Simulation summary

## SrMgZn2Ge2 in P-3m1
SOGGA results
volume: 20 Å^3/atom

## GdGa6 in P4/nbm
DFT-r2SCAN results
largest local spin moment inside an integration sphere: 7.12 μB

## CdI2-type HfS₂, Ta replacing Hf
r²SCAN+rVV10 with HSE06 band edges results
ε(+1/0) − Ev: 1.39 eV
Ec − ε(+1/0): 0.47 eV

## orthorhombic DyMoC₂ in Pnma, #62
DFT-r2SCAN results
interband contribution to ε2 at 3 eV: 14
interband contribution to ε2 at 5 eV: 9.6

## monoclinic BaBSe₃ in C2/m, #12
r²SCAN+rVV10 results
partial DOS of Ba 5d states at EF per eV and Ba atom: 0.023
partial DOS of B 2p states at EF per eV and B atom: 0.012
partial DOS of Se 4p states at EF per eV and Se atom: 0.14

## trigonal ScY₃Ga₂N₆ in P3m1, #156, lattice parameters set to ScIn₃Ga₂N₆ values
DD-RSH-CAM results
theoretical lowest direct band-gap energy E_dir: 3.314 eV

## tetragonal NbPt₉Sn₂ in P4/mmm, #123
DFT-r2SCAN results
bulk modulus K: 230 GPa

## rhombohedral ZnIn2S4 in R3m, +1.5% biaxial strain in the (0001) plane
r²SCAN+D3(BJ) results
lowest optical-branch frequency at the BZ center (negative for an imaginary mode): 35.46 cm⁻¹

## monoclinic Y₂MgHfO₆ in P2₁/c, #14
DFT-HSE06 results
theoretical Eg (direct): 6.70 eV
theoretical Eg (with SOC): 6.40 eV

## orthorhombic KYbMo₂O₈ in Pbcn, #60
DFT-r2SCAN results
saturation magnetic polarisation Js: 0.064 T

## monoclinic Sr₂Ag₃Sn in Cm, #8
DFT-r2SCAN results
bare intraband plasma frequency ħω_p: 2.63 eV
minimum unscreened plasma energy over polarizations: 1.89 eV
lowest plasmon energy: 8.95 eV
localized surface plasmon resonance quality factor −ε1/ε2 at 633 nm: 0.01
solar energy absorption of an opaque layer: 43 %
VLT (10 nm film): 25 %

## trigonal InGaSeS in P3̄m1, #164
r²SCAN+rVV10 results
volumetric mass density: 4.81 g/cm3
ΔE vs. competing phases: 41 meV atom⁻¹
cohesive energy per atom: 3.54 eV atom⁻¹

## Zn4BeS5 in I-4m2
DFT-r2SCAN results
phonon free energy at 50 K: 45 meV atom⁻¹
phonon free energy at 100 K: 43 meV atom⁻¹
phonon free energy at 200 K: 29 meV atom⁻¹
phonon free energy at 298 K: 6 meV atom⁻¹
phonon free energy at 600 K: -104 meV atom⁻¹
phonon free energy at 1000 K: -308 meV atom⁻¹

## chalcopyrite CuInSe2 in I-42d, Hf substituting for In, 1 in 8
DFT-PBEsol results
ΔE_sub: -0.3 eV

## hexagonal ZrN in P6̄2m, #189
r²SCAN-L results
volume: 13 Å^3/atom
observed: ZrN (Fm-3m): volume = 11.99 Å³/atom (diffraction)

## orthorhombic CaPdZn₂ in Pnma, #62
DFT-r2SCAN results
bare intraband plasma frequency ħω_p: 4.06 eV
minimum unscreened plasma energy over polarizations: 3.59 eV
lowest plasmon energy: 7.88 eV
localized surface plasmon resonance quality factor −ε1/ε2 at 633 nm: 0.64
solar energy absorption of an opaque layer: 34 %
VLT (10 nm film): 32 %